compound & symmetry & case & method & remark & formation energy [eV per atom] & measured \\
\hline
LaInOSe2 & P4/nmm & - & DFT-HSE06 & - & -1.98 & - \\
LuLi5F8 & I-4m2 & - & DFT-PBEsol & - & -3.23 & - \\
NaHF2 & R-3m & - & DFT-r2SCAN & - & -2.39 & formation enthalpy = -920.5 kJ/mol, or -2.385 eV/atom (298.15 K, evaluated thermochemical table) \\
BaHfS3 & Pnma & - & DFT-r2SCAN & - & -2.14 & - \\
V4InGeN2 & P-6m2 & - & DFT-r2SCAN & - & -0.77 & - \\
Ta3Mo2CN4 & P3m1 & - & PET-OMat-S (machine-learned potential) & - & -0.80 & - \\
Ni2In-type Mn2Sn & - & spins ferromagnetic & DFT (LDA) & doubtful: it includes the strain energy of another functional's geometry & 0.37 & - \\
Sc5Zr3N8 & R-3m & - & DFT-r2SCAN & - & -2.13 & - \\
GdCuSb2 & P4/nmm & - & DFT-r2SCAN & - & -0.70 & - \\
Y7MgNb8O32 & P1 & - & r2SCANh & - & -3.35 & - \\
HfOS & P2_13 & - & r2SCAN+rVV10 & - & -2.85 & - \\
Ca3LaRh8 & R3m & - & DFT-r2SCAN & - & -0.52 & - \\
Sr4Ni3O9 & P321 & - & r2SCAN+U & - & -2.10 & - \\
Y3InTe6 & Cmc2_1 & - & r2SCAN+rVV10 & - & -1.32 & - \\
ordered Sr0.5Ca0.5NbO3 & P4/mmm & 2 + 2 superlattice & DFT-PBEsol & - & -2.87 & - \\
jervisite (NaScSi2O6) & - & - & DFT-HSE06 & - & -3.04 & - \\
Pb2SnCdTe4 & C2/m & - & DFT-PBEsol & - & -0.32 & - \\
YScCTe & P6_3mc & - & DFT (LDA) & - & -0.94 & - \\
CoAl2 & Fd-3m & - & DFT-r2SCAN & - & -0.39 & - \\
B11 ZrAg & P4/nmm & - & r2SCAN+rVV10 & - & -0.12 & - \\
monoclinic KClO3 & P2_1/m & - & B3LYP & - & -0.67 & formation enthalpy = -93.5 kcal/mol (monoclinic, 298 K) \\
Li2Se2SbPS2 & Pm & - & WC & doubtful: it includes the strain energy of another functional's geometry & -0.68 & - \\
Ag2CrO2(PO4) & C2/m & - & DFT-r2SCAN & - & -1.57 & - \\
Ba5SnS6 & C2/m & - & DFT-r2SCAN & - & -2.07 & - \\